C<sub>22</sub>H<sub>24</sub>N<sub>6</sub>O<sub>12</sub>Zn<sub>2</sub> in P-1, triclinic was studied in r2SCAN+rVV10, where its energy above hull equals 180 meV/atom, its cohesive energy equals 4.89 eV/atom and its density equals 1.92 g/cm³.
The (10-10) face of Ti<sub>9</sub>C<sub>2</sub>O<sub>4</sub> in P-3c1, trigonal was studied in the study of adsorption in HSE06 (starting from r2SCAN's structures), where its adsorption energy of H by HSE06 equals -1.146 eV.
The Ga(2p3/2) photoemission peak of CuAu-I Ga<sub>0.5</sub>Al<sub>0.5</sub>As was studied in HSE06 hybrid DFT, where its binding energy from the valence band top equals 1113.56 eV.
YCrO<sub>4</sub> in I4<sub>1</sub>/amd, tetragonal was studied in r2SCAN meta-GGA, where its magnetic moment equals 0.17 μB/atom.
When BeS (F-43m) is measured, the bulk modulus is 105 GPa. Within the RPA on the bulk modulus (on r2SCAN's orbitals), zinc-blende BeS is found to have a bulk modulus by the RPA of 102 GPa.
Within HSE06+SOC, the interface of ZnCdSe (37.5% Zn) with Hg<sub>0.3125</sub>Mg<sub>0.6875</sub>S<sub>0.625</sub>Te<sub>0.375</sub> grown on Zn<sub>0.375</sub>Cd<sub>0.625</sub>Se(001) is found to have an electron barrier from the first layer into the second of 0.208 eV, a hole barrier from the first layer into the second of -0.169 eV, a computed first layer's gap of 1.630 eV and a computed second layer's gap of 1.670 eV.
Sc<sub>4</sub>AuGeC<sub>2</sub> in P-6m2, hexagonal was studied in r2SCAN meta-GGA, where its log moment slope with log volume equals 2.28 and its hydrostatic bulk modulus equals 110 GPa.
KSmPdO3 in C2/m (at 300 K) was studied in r2SCAN meta-GGA, where its median speed (heat carriers along the best direction) equals 2.7 km/s and its median lifetime (heat carriers along the best direction) equals 13 ps.